Calculations on Y2In2AlSn3 (space group No. 47) with r2SCAN meta-GGA yield a DOS at E_F with SOC of 0.42 per eV per atom. Calculations on Y2SiO5 (space group No. 14) with r2SCAN meta-GGA yield a shear modulus G of 63.0 GPa, a Young's modulus E of 166 GPa, a Poisson ratio (ν) of 0.32, a ρ of 4.75 g/cm3, a bulk modulus of 150 GPa and a universal anisotropy index (5G_V/G_R + K_V/K_R − 6) of 0.35. Measurements on Y2SiO5 (C2/c) find a Poisson's ratio of 0.31 (polycrystal, impulse excitation), a density of 4490 kg/m³ (I2/a setting) and a bulk modulus of 108 GPa (polycrystal, impulse excitation). Measurements on Y2SiO5 (X2, C2/c) find a shear modulus of 47 GPa (ceramic) and a Young's modulus of 123 GPa (ceramic). With HSE06 + SOC, we obtain for holes in AgCu2VSe4 (space group P-42m) an absolute Seebeck coefficient S(T = 600 K) at doping level N = 1e+18 cm⁻³ of 645 uV/K, an absolute Seebeck coefficient S(T = 600 K) at doping level N = 1e+19 cm⁻³ of 448 uV/K, an absolute Seebeck coefficient S(T = 600 K) at doping level N = 1e+20 cm⁻³ of 258 uV/K and an absolute Seebeck coefficient S(T = 600 K) at doping level N = 1e+21 cm⁻³ of 95 uV/K. Calculations on the (010) surface plane of HfVO4 (space group No. 13) (on: anion) with r2SCAN+U yield an anion-site adsorption energy of CH3 of 0.36 eV. Calculations on SrGdAgTe3 (space group No. 63) with r2SCAN+rVV10 yield a CBM effective mass of 0.82 m_e. With r2SCAN+rVV10 shifted to the HSE06 gap, we obtain for Fr2TlInCl6 (space group No. 225) an optical absorption edge at 10 μm⁻¹ (direct transitions only) of 4.00 eV, a direct optical absorption coefficient α at λ = 589 nm of 0.00 per μm and a η_max of an ideal 0.5 μm thick solar cell (direct transitions only) of 0.0 %. Calculations on electrons in MoN2 (space group No. 187) with HSE06 + SOC yield an absolute Seebeck coefficient S(T = 600 K) at doping level N = 1e+18 cm⁻³ of -586 uV/K, an absolute Seebeck coefficient S(T = 600 K) at doping level N = 1e+19 cm⁻³ of -390 uV/K, an absolute Seebeck coefficient S(T = 600 K) at doping level N = 1e+20 cm⁻³ of -204 uV/K and an absolute Seebeck coefficient S(T = 600 K) at doping level N = 1e+21 cm⁻³ of -97 uV/K. Calculations on the (010) surface plane of CuCr2O6 (space group No. 2) (outermost layer half a plane of Cu, subsurface O, from the bulk band edges) with r2SCAN meta-GGA yield a VBM depth below vacuum of 6.09 eV.